Computed values

With r²SCAN+U, we obtain for gadolinium ferrite (GdFeO3) (R3c) a formation energy of -2.77 eV atom⁻¹. In experiments on GdFeO3 (Pnma), the formation enthalpy is -1360 kJ/mol (298.15 K, solid-state electrochemical cells and DSC). Calculations on AuZn (P2/m) with r²SCAN yield a formation energy of -0.22 eV atom⁻¹. Experimentally, AuZn (Pm-3m) has a formation enthalpy of -46.1 kJ/mol (298 K). Calculations on LiInWF<sub>6</sub> (C2/c) with r²SCAN+U yield a formation energy of -2.61 eV atom⁻¹. With r²SCAN+rVV10, we obtain for Zn2In2S5 (P63mc) a formation energy of -0.78 eV atom⁻¹.